First-principles data

* orthorhombic GaV5C2 [Amm2, no. 38], without spin polarization: r²SCAN cell volume per atom 12 Å3/atom
* hexagonal Al3CoY2 [P63/mmc, no. 194]: r²SCAN cell volume per atom 19 Å3/atom
* orthorhombic GeS [Imm2, no. 44]: HSE calculated direct band gap 1.703 eV [expt.: GeS (Pnma): smallest direct gap 1.59 eV (single crystal, 295 K, photoreflectance)]
* monoclinic ordered YAgTe0.5Se1.5 [Cm, no. 8], negative charge carriers (e⁻): r2SCAN+SOC peak relaxation-time-normalized power factor at 300 K with S at least 100 μV K⁻¹ in absolute value 3.7 ×10¹⁰ W/(m K² s), peak relaxation-time-normalized power factor at 600 K with S at least 100 μV K⁻¹ in absolute value 14 ×10¹⁰ W/(m K² s)
* tetragonal CrN [I41md, no. 109]: r2SCAN+SOC orbital magnetic moment of chromium with spins along the a axis -0.010 μB
* hcp Ni: GGA-PBEsol lowest optical phonon frequency at Γ (imaginary shown as negative) 144.3 1/cm
* monoclinic Ir5Ni3Nb4 [Pm, no. 6]: SevenNet-0 (machine-learned potential) cell volume per atom 15 Å3/atom
* HfSnO4 [I41md]: r²SCAN electric field gradient Vzz at Hf 22.6 ×10²¹ V/m², asymmetry parameter η of the Hf EFG tensor 0.22, Hf quadrupolar coupling constant CQ (absolute value) 1839 MHz, maximum hafnium nuclear quadrupole resonance (NQR) frequency 392 MHz, electric field gradient Vzz at Sn 3.81 ×10²¹ V/m², asymmetry parameter η of the Sn EFG tensor 0.60
* tetragonal NiCoSi4 [P4/mmm, no. 123]: the RPA on formation and cohesion (on r2SCAN's orbitals) (remark: from ferromagnetic hcp Co) formation energy in the random phase approximation -0.33 eV/atom
* Zn2Ti3O8 [C2/m]: r2SCAN shifted to the HSE06 gap principal refractive index at 589 nm (axis close to the bc-plane normal) 2.12, nb(589 nm) 2.31, principal index of refraction at λ = 589 nm with vibration direction 8° from c 2.34
* orthorhombic Pd4Zr3P4 [Immm, no. 71]: HSE calculated energy gap 0.0 eV
* In2TeS2 [I41md]: r2SCAN+rVV10 and r2SCAN frequency of the strongest IR mode 242 1/cm, intensity of the strongest infrared line 621 km/mol, ΣI_IR 1138 km/mol, highest longitudinal-optic (LO) polar mode frequency 324 1/cm
* Ag3TaTe2Se2 [Cmm2]: r2SCAN+SOC spin splitting of the valence band 19 meV, valence-band linear Rashba/Dresselhaus spin-splitting coefficient 0.33 eV Å, spin-splitting energy ΔE (CB) 21 meV, conduction-band spin-splitting coefficient α 0.35 eV Å
* trigonal Ga2InN2As [P3m1, no. 156]: optB88-vdW density of states within about 0.2 eV of the Fermi energy 0.086 states/eV per atom
* tetragonal ordered Mg0.25Hg0.25Cd0.5S [I-42m, no. 121], Li_Mg, under the most favorable growth conditions for the defect: r2SCAN+rVV10 with HSE06 band edges E_form at the VBM (q = +1) 0.22 eV, E_form at the VBM (q = -1) 1.47 eV
* Pd2AgAs [Fm-3m]: rVV10 cell volume per atom 17 Å3/atom
* orthorhombic Sc2TeSe2 [Immm, no. 71]: r2SCAN+rVV10 maximum acousto-optic figure of merit M2 for longitudinal waves 112.98 10⁻¹⁵ s³/kg, maximum n⁷p²/(ρv) for Brillouin scattering 4491.8 10⁻⁹ m² s/kg, mean refractive index change per unit pressure 43.50 10⁻³ per GPa, maximum stress-optic constant C 25.5 per TPa
* wurtz-stannite MgCu2SiS4: RPBE ΔEf -0.7 eV/atom
* monoclinic ordered RbNaCdTe1.5Se0.5 [Pm, no. 6]: SevenNet-0 (machine-learned potential) cell volume per atom 36 Å3/atom
* tetragonal GaNb5Ge2 [I4/mcm, no. 140]: r²SCAN Drude plasma frequency 2.79 eV, rms Fermi velocity ⟨v_F²⟩^(1/2) 2.85 ×10⁵ m/s, ρ0λ product 19.6 ×10⁻¹⁶ Ω m², min. plasma freq. 2.55 eV, maximum Drude plasma frequency 3.23 eV, electrical resistivity times electron mean free path (ρ·λ) for transport along the best axis 15.2 ×10⁻¹⁶ Ω m²
* tetragonal TaNO [I41md, no. 109], ε_biax = -1.5% in the (001) plane: r²SCAN strain perpendicular to the (001) plane 2.208 %
* triclinic C6H16O14 [P-1, no. 2], at a pressure of 2 GPa: HSE06+D3 calculated energy gap 7.0 eV
* α-quartz SiO2 [P3221, no. 154], Al_Si–F_O pair: HSE binding energy of the complex (isolated defects minus complex) for Al_Si^0 + F_O^+1 ⇌ (Al_Si-F_O)^+1 0.94 eV, binding energy of the complex (isolated defects minus complex) for Al_Si^-1 + F_O^+1 ⇌ (Al_Si-F_O)^0 2.18 eV, binding energy of the complex (isolated defects minus complex) for Al_Si^-1 + F_O^-1 ⇌ (Al_Si-F_O)^-2 -0.91 eV
* monoclinic CdMg5S6 [C2/m, no. 12], negative charge carriers (e⁻): r2SCAN+SOC absolute Seebeck coefficient S(T = 300 K) at doping level N = 1e+18 cm⁻³ -460 μV/K, absolute Seebeck coefficient S(T = 300 K) at doping level N = 1e+19 cm⁻³ -267 μV/K, absolute Seebeck coefficient S(T = 300 K) at doping level N = 1e+20 cm⁻³ -103 μV/K, absolute Seebeck coefficient S(T = 300 K) at doping level N = 1e+21 cm⁻³ -24 μV/K